Computed values

HfMoMn4 (space group F-43m) by r2SCAN -> volume 14.9 Å³ per atom
CaMgPb (space group Pnma) by r²SCAN+rVV10 -> volume 27.4 Å³ per atom
LaGdO2I2 (space group P4mm) by r²SCAN+rVV10 -> volume 25.2 Å³ per atom
L12 Ni3Sn (space group Pm-3m), +1.5% biaxial strain in the (001) plane by HSE06 -> volume 12.7 Å³ per atom [experiment: unstrained Ni3Sn (Pm-3m): volume 13.03 Å³/atom (diffraction)]
Zr2Ti2MoC4 (space group Cm) by PET-MAD-S 1.6 (machine-learned potential) -> volume 12.4 Å³ per atom
Zn2(CO3)S (space group Pmma) by r²SCAN+rVV10 -> volume 15.0 Å³ per atom
PbCdO3·H2O (space group Amm2) by r2SCAN -> volume 11.8 Å³ per atom
ordered HfS1.75Te0.25 (space group Pm) by rVV10 -> volume 24.0 Å³ per atom
Li3AuS2 (space group Ibam) by r2SCAN -> volume 17.1 Å³ per atom [experiment: volume 17.04 Å³/atom (153 K, diffraction)]
Cu5Sn (space group F-43m) by MACE-MPA-0 (machine-learned potential) -> volume 14.0 Å³ per atom
Nb2Ni3RhAl6 (space group I4mm) by r2SCAN -> volume 13.6 Å³ per atom
Co3V2O8 (space group P-1) by r2SCAN -> volume 12.1 Å³ per atom [experiment: Co3V2O8 (Cmce): volume 11.07 Å³/atom (diffraction)]
Ti3Ni4Zn (space group R-3m) by r2SCAN -> volume 12.9 Å³ per atom
RbLi2SbBr6 (space group R-3) by HSE06 -> volume 34.9 Å³ per atom
LiLuNiGe (space group F-43m) by MS1 -> volume 14.5 Å³ per atom
Ti2As (space group P4/nmm) by optB86b-vdW -> volume 15.8 Å³ per atom
Sr5Cu2Zn5 (space group C2/m) by r2SCAN -> volume 27.4 Å³ per atom
CuAgGa2Br8 (space group C2), at 6 GPa by PBEsol -> volume 23.5 Å³ per atom
TiSnSSe3 (space group Cm) by rev-vdW-DF2 -> volume 23.9 Å³ per atom
ZrTi2Cu (space group P4/mmm) by r2SCAN -> volume 17.2 Å³ per atom
Sr3Au3Ga (space group C2/m) by r2SCAN -> volume 27.3 Å³ per atom
La2CuRhO6 (space group P21/m) by r²SCAN+U -> volume 12.4 Å³ per atom
NaCr3O6 (space group Cc) by PBE+U -> volume 13.0 Å³ per atom
La2O3 (space group Pnma) by r2SCAN -> volume 15.8 Å³ per atom [experiment: La2O3 (Ia-3): volume 18.62 Å³/atom (diffraction)]